[HSE06 hybrid DFT] ZnSn0.5Ge0.5P2 (I-42d, no. 122), disordered solid solution: calculated energy band gap = 1.85 eV
[r2SCAN meta-GGA] Zn7Pd2Ca3 (R-3m, no. 166): orbital-resolved DOS at EF for Ca 3d (eV⁻¹ per Ca atom) = 0.58, orbital-resolved DOS at EF for Pd 4d (eV⁻¹ per Pd atom) = 0.22, orbital-resolved DOS at EF for Zn 3d (eV⁻¹ per Zn atom) = 0.008
[PET-OMat-S (machine-learned potential)] NbW3Mo6 (Amm2): incompressibility = 256 GPa
[HSE06 hybrid DFT] BaMgF4 (Cmcm): calculated energy band gap = 9.41 eV; vs measured: BaMgF4 (Cmc21): optical gap = 9.5 eV (absorption onset from transmission and excitation spectra)
[r2SCAN meta-GGA] AuPdTiHf (P4mm, no. 99): mean net atomic charge of Hf from Bader analysis = 0.99 e, mean net atomic charge of Ti from Bader analysis = 1.02 e, mean net atomic charge of Pd from Bader analysis = -0.94 e, mean net atomic charge of Au from Bader analysis = -1.07 e
[r2SCAN meta-GGA] Hf7SiO16 (P1, no. 1): shear modulus G = 73 GPa, modulus of elasticity = 191 GPa
[r2SCAN meta-GGA] Fe4NbB2 (Cmmm, no. 65): interband imaginary permittivity ε″ at 0.5 eV = 87, interband imaginary permittivity ε″ at 0.75 eV = 65, interband imaginary permittivity ε″ at 1 eV = 54, interband imaginary permittivity ε″ at 1.25 eV = 37, interband imaginary permittivity ε″ at 1.5 eV = 30, interband imaginary permittivity ε″ at 2 eV = 21
[r²SCAN+U] LaU2O7 (P21/m): magnetic moment = 0.10 μ_B/atom
[r2SCAN meta-GGA] KDyGe2O6 (C2/c): electron effective mass me* at 5° from the (001) normal = 0.39 m₀, effective electron mass at 5° to the a direction = 0.49 m₀, electron effective mass me* along the b direction = 0.55 m₀
[r²SCAN+rVV10] Y3Te2Se (C2/m): single-crystal elastic constant C44 = 55.4 GPa, single-crystal elastic constant C55 = 55.4 GPa, single-crystal elastic constant C66 = 33.0 GPa, single-crystal elastic constant C15 = -28.1 GPa, single-crystal elastic constant C25 = 28.3 GPa, single-crystal elastic constant C35 = 0.4 GPa
[r²SCAN+U] Ni4Cu3AgO12 (Im-3, no. 204): small-sphere absorption in water over the 400–700 nm range = 23 μm²/μm³, small-sphere absorption in water over the 700–1350 nm range = 11 μm²/μm³
[HSE06+SOC] Mg4Te3S (Pmn2_1, no. 31), p-type carriers: maximum power factor divided by relaxation time at 300 K = 7.9 ×10¹⁰ W/(m K² s), maximum power factor divided by relaxation time at 600 K = 17 ×10¹⁰ W/(m K² s), maximum power factor divided by relaxation time at 900 K = 22 ×10¹⁰ W/(m K² s)
[r2SCAN meta-GGA] Sm3MnGaS7 (P63): cell volume per atom = 21.6 Å³/atom
[r²SCAN+rVV10] AlY3Se2 (Immm, no. 71): orbital-resolved DOS at EF for Y 4d (eV⁻¹ per Y atom) = 0.28, orbital-resolved DOS at EF for Al 3p (eV⁻¹ per Al atom) = 0.24, orbital-resolved DOS at EF for Se 4p (eV⁻¹ per Se atom) = 0.037
[r2SCAN meta-GGA] CuPdBa2P2 (P-6m2, no. 187): N(EF) = 0.22 per eV per atom
[r²SCAN+SOC] HgAg2GeSeS3 (Cm, no. 8) (remark: The undoped crystal's own electrons and holes change the coefficient by 10 μV/K or more up to 10¹⁹ per cm³ at 600 K and up to 10²⁰ at 900 K, and the second set's often at heavier doping and lower temperature too. Those values, of which some even have their sign reversed, hang on the gap, and on giving electrons and holes the same relaxation time. r2SCAN usually makes a gap too narrow. HSE06 gives these bands a gap of 1.04 eV): Seebeck coefficient S of the undoped material at 300 K along the principal axis of lowest conductivity = -578 μV/K, Seebeck coefficient S of the undoped material at 600 K along the principal axis of lowest conductivity = -280 μV/K, Seebeck coefficient S of the undoped material at 900 K along the principal axis of lowest conductivity = -189 μV/K
[G0W0 with the Wannier-Mott model (from r²SCAN)] B3 BeTe (remark: estimated for the indirect exciton, with the direct one at 5.02 eV, and with the binding by the Wannier-Mott model): calculated Eg^opt (G0W0+BSE) = 3.21 eV; vs measured: band gap = 2.8 eV (zinc blende, 300 K, indirect, optical reflection)
[r2SCAN meta-GGA] Ga2Ir4FeMg (P4/mmm, no. 123): cell volume per atom = 13.8 Å³/atom
[r2SCAN meta-GGA] Al3IrMo (Cmcm, no. 63) (remark: the magnetic order is undecided): magnetic moment = 0.14 μ_B/atom
[HSE06 hybrid DFT] CaSnCl4 (C2/m), +3.6% biaxial strain in the (100) plane: calculated energy band gap = 3.77 eV
[r2SCAN meta-GGA] LiPr2RhO6 (P21/c) (remark: 4f levels left out): M_tot (excl. 4f) = 2 μB per formula unit, non-4f contribution to the magnetisation = 0.19 T, P(EF) in % without 4f magnetic moments = -100
[HSE06 hybrid DFT] amorphous W0.25O0.75, point defect Zr_W, site-averaged (remark: this method failed its lab check; a learned potential made the glass): (0/−1) CTL above the VBM = 2.39 eV, (0/−1) CTL below the CBM = 1.38 eV, (−1/−2) CTL above the VBM = 1.67 eV, (−1/−2) CTL below the CBM = 2.10 eV, (0/−2) CTL above the VBM = 2.03 eV, (0/−2) CTL below the CBM = 1.74 eV
[r²SCAN+U+rVV10] W2CoCl10 (Cc, no. 9): electron effective mass m* (in-plane) = 3.7 m₀, m*_DOS (electrons) = 2.9 m₀, effective conduction band density of states (300 K) = 1.2e+20 per cm³, energy separation to the next conduction band of the same spin = 0.02 eV, absolute energy difference between the majority- and minority-spin conduction band edges = 0.73 eV, hole effective mass = 7.6 m₀
[r2SCAN meta-GGA] AlMgBO4 (I-4, no. 82): ΔEf = -2.96 eV per atom